DFT results

r2SCAN gives tetragonal CsKH2Br4 [I422, #97] (in the CsKH2Cl4 lattice) (remark: doubtful: two programs disagree under PBEsol; without LO-TO splitting) a highest Γ-point phonon frequency of 989 1/cm.

PBEsol gives argutite (germanium dioxide) (uniaxial strain ε = +1% along [100]) (remark: without LO-TO splitting) a highest Γ-point phonon frequency of 812 1/cm. Experiment gives unstrained GeO2 (rutile-type, P42/mnm) a highest zone-centre phonon of 873 cm⁻¹ (300 K, micro-Raman spectroscopy).

r2SCAN gives trigonal Sr2CdH6 [P-3m1, #164] (remark: without LO-TO splitting) a highest Γ-point phonon frequency of 1300 1/cm.

r2SCAN predicts that Ir6InAl [P4/mmm] (remark: without LO-TO splitting) has a highest Γ-point phonon frequency of 276 1/cm.